Computed values

Compound & Theory & μ$_{spin}$(Cr) [μB] & lab value \\
\hline
Cr$_{2}$GeC MAX phase & PBE0 & 2.37 & - \\
3R-CrCuO$_{2}$ & vdW-DF3-opt2 & 2.29 & ordered moment 2.8 μB (for Cr, give or take 0.2, the largest moment of an elliptical helix, at 5 K, by neutron diffraction, on a single crystal) \\